Simulation summary

| Formula | Symmetry | Case | Functional | Remark | Result | observed |
|---|---|---|---|---|---|---|
| LuB₃O₆ | Pca2₁ | - | DFT (r2SCAN) | - | enthalpy of formation -2.9 eV per atom | - |
| Sn₉C₇ | P3m1 | - | TM | - | density of states N(E) averaged over approximately E_F ± 0.4 eV 0.278 states/eV per atom | - |
| Ca₅Ga₃ | I4/mcm | - | DFT (r2SCAN) | - | elastic compliance sum S11 + S12 at 0 K 22.4 1/TPa; 0 K compliance matrix element S13 -13.1 1/TPa; 0 K compliance matrix element S33 38.5 1/TPa | - |
| ScGeBO₅ | P2₁/c | - | DFT (r2SCAN) | - | average volume per atom 10 A^3/atom | - |
| CaPd₆Cu₆ | Immm | - | DFT (r2SCAN) | - | orbital-resolved DOS at E_F for Ca 3d (eV⁻¹ per Ca atom) 0.17; orbital-resolved DOS at E_F for Pd 4d (eV⁻¹ per Pd atom) 0.24; orbital-resolved DOS at E_F for Cu 3d (eV⁻¹ per Cu atom) 0.085 | - |
| CaY₂S₄ | Pnma | - | DFT (r2SCAN) | - | E_above_hull 22 meV/atom; cohesive energy E_c 5.57 eV per atom; crystallographic density D_x 3.46 g/cm3 | density 3.48 g/cm³ (Yb3S4 type, low-temperature modification, X-ray) |
| Fm-3m MgO(100) on F-43m CdTe(100) | - | - | r²SCAN+rVV10 with HSE06 band edges | - | valence band offset E_v(MgO) − E_v(CdTe) -2.10 eV; conduction band offset E_c(MgO) − E_c(CdTe) 3.30 eV | - |
| FeRh(110) [Pm3̄m] with a ZrGe(010) [Pnma] overlayer | - | - | r²SCAN+rVV10 | - | work of separation W_sep 3.26 J m⁻²; shortest interfacial contact distance 2.51 Å; contact potential -1.31 eV | - |
| RbLaF₄(0 0 1) slab | Pnma | Rb-terminated, with F beneath, from the bulk band edges | DFT (r2SCAN) | - | surface ionization potential 6.8 eV | - |
| amorphous silicon oxynitride (SiO₀.₈N₀.₈) | - | - | r²SCAN+rVV10 | a learned potential made the glass | mass density ρ_m 2.69 g/cm3 | - |
| cubic lutetia | - | - | DFT (r2SCAN) | - | average volume per atom 14 A^3/atom | volume 14.04 Å³/atom (diffraction) |
| Y₃Ru₂Al₉ | Immm | - | DFT (r2SCAN) | - | stiffness matrix element C11 216 GPa; stiffness matrix element C12 68.8 GPa; stiffness matrix element C13 58.3 GPa; stiffness matrix element C22 168 GPa; stiffness matrix element C23 61.9 GPa; stiffness matrix element C33 187 GPa | - |
| PtNi₃ | I4/mmm | - | PBEsol+SOC | - | density of states N(E) averaged over approximately E_F ± 0.2 eV 1.633 states/eV per atom; largest on-site spin moment 0.671 μB; largest single-atom μ_orb (magnitude) 0.101 μB | - |
| Fe₃F₈·2H₂O | P1̄ | - | hybrid DFT (HSE06) | - | max. abs. magnetic moment per Fe atom (within atomic spheres) 4.12 μB; max. abs. magnetic moment per F atom (within atomic spheres) 0.11 μB | - |
| monoclinic CaGe₂O₅ | - | native Ca interstitial, under the most favorable growth conditions for the defect | r²SCAN with HSE06 band edges | further charges may be stable | ΔE_f(q = 0) with the Fermi energy at the VBM 6.56 eV | - |
| Ag₂SO₄(011) [Fddd] with a Pb₂ZrTiO₆(100) [I4mm] [perovskite (110)] overlayer | - | - | r²SCAN+rVV10 | - | shortest interfacial contact distance 2.15 Å | - |
| AgCdAsO4 | Fdd2 | - | r²SCAN shifted to the HSE06 gap | - | long-wavelength refractive index 1.92; electronic contribution to the dielectric constant 3.70; n(589 nm) 1.98; long-wavelength birefringence 0.015; birefringence Δn at 589 nm 0.019; direct absorption edge (α = 1 μm⁻¹) 2.86 eV | - |
| film of ZnSnP₂(110) [I4̄2d] on AgInS₂(110) [I4̄2d] | - | - | r²SCAN+rVV10 | not checked against measurements | valence band offset E_v(ZnSnP₂) − E_v(AgInS₂) 0.36 eV; conduction band offset E_c(ZnSnP₂) − E_c(AgInS₂) 0.86 eV | - |
| AuPbCl₃ | Pm | - | DFT (r2SCAN) | - | lowest zone-center optical phonon frequency (negative if imaginary) 41.90 cm^-1; average ε_∞ 3.573; directionally averaged long-wavelength refractive index 1.890 | - |
| NbNiAs | Pnma | - | HSE06+SOC | - | undoped c-axis Seebeck coefficient at 300 K 25 μV/K; undoped c-axis Seebeck coefficient at 600 K 30 μV/K; undoped c-axis Seebeck coefficient at 900 K 25 μV/K | - |
| Sn₃PtS₃Se₅ | P3m1 | - | r²SCAN+rVV10 | - | computed minimum direct band gap 1.161 eV | - |
| amorphous aluminum-hafnium-oxygen (25 at.% Al, 12.5 at.% Hf and 62.5 at.% O) | - | S-on-O substitution, arithmetic mean over sites | hybrid DFT (HSE06) | this method missed its lab check; a learned potential made the glass | vertical transition level (+2 → +1) relative to the valence band maximum 5.24 eV; vertical trap depth below the conduction band edge for q = +2 → +1 0.52 eV; vertical transition level (+1 → 0) relative to the valence band maximum 3.12 eV; vertical trap depth below the conduction band edge for q = +1 → 0 2.61 eV; vertical transition level (0 → +1) relative to the valence band maximum 0.22 eV; vertical trap depth below the conduction band edge for q = 0 → +1 5.55 eV | - |
| Y₄Ni₃C₅ | C2/m | - | DFT (r2SCAN) | - | bulk elastic modulus 118 GPa | - |
| In₇Se₂S₇ | C2/m | - | r²SCAN+rVV10 | - | lowest plasma energy ħω_p over all polarisations 2.15 eV; plasma frequency anisotropy ω_p,mid/ω_p,max along the principal axes 0.67; flat-surface solar absorptance 62 %; daylight transmittance at a film thickness of 200 nm 9 %; plasmonic FOM (−Re ε/Im ε) at 555 nm 0.00; 555 nm reflectivity 18 % | - |
| Ga₄InSb₅ | Imm2 | - | PET-OMAD-S (machine-learned potential) | - | average volume per atom 30 A^3/atom | - |
| Nd₂MgNiO₆ | P2₁/c | - | hybrid DFT (HSE06) | 4f levels left out | computed bandgap 2.9 eV | - |
| Mg₂In₆Sn | P1̄ | - | DFT (r2SCAN) | - | stiffness matrix element C44 13.7 GPa; stiffness matrix element C55 17.5 GPa; stiffness matrix element C66 10.0 GPa; stiffness matrix element C14 0.2 GPa; stiffness matrix element C15 0.1 GPa; stiffness matrix element C16 -4.4 GPa | - |
| W3Pb | P21/m | - | DFT (r2SCAN) | - | net magnetization 0.0 Bohr magnetons per atom | - |
| zirconium titanate (ZrTiO₄) | P4̄2₁m | (1 0 0) face, 9.4 Å thick | DFT (PBEsol) | - | surface ionization potential 7.5 eV | - |
| LiZrPdAl | P4/nmm | - | DFT (LDA) | doubtful: it includes the strain energy of another functional's geometry | total-energy difference E − E(ordered F4̄3m) 183.9 meV/atom | - |
| Ag₂CdSiTe₂Se₂ | C2 | Se vacancy, under the most favorable growth conditions for the defect | r²SCAN+rVV10 with HSE06 band edges | - | ΔE_f(q = +2) with the Fermi energy at the VBM 1.22 eV; ΔE_f(q = 0) with the Fermi energy at the VBM 1.16 eV; ΔE_f(q = -1) with the Fermi energy at the VBM 2.25 eV; ΔE_f(q = -2) with the Fermi energy at the VBM 3.65 eV | - |
| Nb₂Pt | I4/mcm | - | DFT (r2SCAN) | - | cell length a 6.391 Å; unit-cell parameter c 5.205 Å; crystallographic density D_x 11.90 g/cm3; average distance from each atom to its closest neighbor 2.702 Å; smallest first-neighbour distance of niobium 2.752 Å; longest Nb bond length in the first coordination shell 2.762 Å | - |